DFT results

## Ni3Ga2Al in P-3m1
r²SCAN results
energy above hull (E_hull): 24 meV/atom
cohesive energy (E_coh): 4.34 eV/atom
D(EF): 0.41 per eV per atom
Sommerfeld parameter γ from the bare DOS at EF: 5.82 mJ/(mol K²)
volumetric mass density: 8.00 g/cc

## Nb4AlSnC2 in P-6m2
r²SCAN results
energy above hull (E_hull): 17 meV/atom
cohesive energy (E_coh): 6.50 eV/atom
D(EF): 0.45 per eV per atom
Sommerfeld parameter γ from the bare DOS at EF: 8.48 mJ/(mol K²)
volumetric mass density: 7.39 g/cc
E_form (SOC): -0.525 eV/atom

## AuBe in P213
r²SCAN results
energy above hull (E_hull): 0.0 meV/atom
cohesive energy (E_coh): 3.74 eV/atom
D(EF): 0.27 per eV per atom
Sommerfeld parameter γ from the bare DOS at EF: 1.26 mJ/(mol K²)
volumetric mass density: 13.29 g/cc
E_form (SOC): -0.167 eV/atom
measured: Sommerfeld coefficient = 1.85 mJ/(mol K²) (at a low temperature, from the heat capacity, on a polycrystal)

## Sc4GaTe3 in P2/c
r²SCAN results
energy above hull (E_hull): 29 meV/atom
cohesive energy (E_coh): 4.39 eV/atom
D(EF): 0.37 per eV per atom
Sommerfeld parameter γ from the bare DOS at EF: 6.96 mJ/(mol K²)
volumetric mass density: 5.32 g/cc
E_form (SOC): -1.163 eV/atom

## La2Pt3CuZn4 in P-4m2
r²SCAN results
energy above hull (E_hull): 52 meV/atom
cohesive energy (E_coh): 4.21 eV/atom
D(EF): 0.49 per eV per atom
Sommerfeld parameter γ from the bare DOS at EF: 11.6 mJ/(mol K²)
volumetric mass density: 10.38 g/cc
E_form (SOC): -0.718 eV/atom

## Sr2YPt4Zn3 in P-4m2
r²SCAN results
energy above hull (E_hull): 74 meV/atom
cohesive energy (E_coh): 4.30 eV/atom
D(EF): 0.48 per eV per atom
Sommerfeld parameter γ from the bare DOS at EF: 11.3 mJ/(mol K²)
volumetric mass density: 9.81 g/cc
E_form (SOC): -0.786 eV/atom

## Bi3O3S in R-3
r²SCAN results
energy above hull (E_hull): 124 meV/atom
cohesive energy (E_coh): 3.54 eV/atom
D(EF): 0.25 per eV per atom
Sommerfeld parameter γ from the bare DOS at EF: 4.06 mJ/(mol K²)
volumetric mass density: 8.31 g/cc
E_form (SOC): -0.777 eV/atom

## Ba3LaY2Te6 in C2/m
r²SCAN+rVV10 results
energy above hull (E_hull): 30 meV/atom
cohesive energy (E_coh): 4.74 eV/atom
D(EF): 0.48 per eV per atom
Sommerfeld parameter γ from the bare DOS at EF: 13.7 mJ/(mol K²)
volumetric mass density: 5.79 g/cc
E_form (SOC): -1.852 eV/atom

## Hf2Rh5Pt in Pbam
r²SCAN results
energy above hull (E_hull): 0.0 meV/atom
cohesive energy (E_coh): 6.57 eV/atom
D(EF): 0.60 per eV per atom
Sommerfeld parameter γ from the bare DOS at EF: 11.28 mJ/(mol K²)
volumetric mass density: 14.61 g/cc
E_form (SOC): -0.868 eV/atom

## YPtAu2 in Cmcm
r²SCAN results
energy above hull (E_hull): 78 meV/atom
cohesive energy (E_coh): 4.95 eV/atom
D(EF): 0.32 per eV per atom
Sommerfeld parameter γ from the bare DOS at EF: 2.96 mJ/(mol K²)
volumetric mass density: 14.06 g/cc
E_form (SOC): -0.783 eV/atom

## LaY2Te4 in Cmcm
r²SCAN+rVV10 results
energy above hull (E_hull): 20 meV/atom
cohesive energy (E_coh): 5.00 eV/atom
D(EF): 0.40 per eV per atom
Sommerfeld parameter γ from the bare DOS at EF: 6.65 mJ/(mol K²)
volumetric mass density: 5.93 g/cc
E_form (SOC): -1.719 eV/atom

## La2Ti3VO10 in I-4m2
r²SCAN results
energy above hull (E_hull): 59 meV/atom
cohesive energy (E_coh): 6.81 eV/atom
D(EF): 0.16 per eV per atom
Sommerfeld parameter γ from the bare DOS at EF: 6.1 mJ/(mol K²)
volumetric mass density: 5.66 g/cc

## Hf2NbTe in P4/mmm
r²SCAN results
energy above hull (E_hull): 94 meV/atom
cohesive energy (E_coh): 5.70 eV/atom
D(EF): 0.64 per eV per atom
Sommerfeld parameter γ from the bare DOS at EF: 6.00 mJ/(mol K²)
volumetric mass density: 11.52 g/cc
E_form (SOC): -0.339 eV/atom

## Sr2YPt9 in R-3m
r²SCAN results
energy above hull (E_hull): 51 meV/atom
cohesive energy (E_coh): 5.73 eV/atom
D(EF): 0.61 per eV per atom
Sommerfeld parameter γ from the bare DOS at EF: 17.2 mJ/(mol K²)
volumetric mass density: 14.76 g/cc
E_form (SOC): -0.794 eV/atom

## Mn2Pd2PtAu2 in C2/m
r²SCAN results
energy above hull (E_hull): 55 meV/atom
cohesive energy (E_coh): 4.29 eV/atom
D(EF): 0.35 per eV per atom
Sommerfeld parameter γ from the bare DOS at EF: 5.81 mJ/(mol K²)
volumetric mass density: 13.81 g/cc
E_form (SOC): -0.404 eV/atom

## CaNi2Si in R-3m
r²SCAN results
energy above hull (E_hull): 9 meV/atom
cohesive energy (E_coh): 4.55 eV/atom
D(EF): 0.51 per eV per atom
Sommerfeld parameter γ from the bare DOS at EF: 4.80 mJ/(mol K²)
volumetric mass density: 4.58 g/cc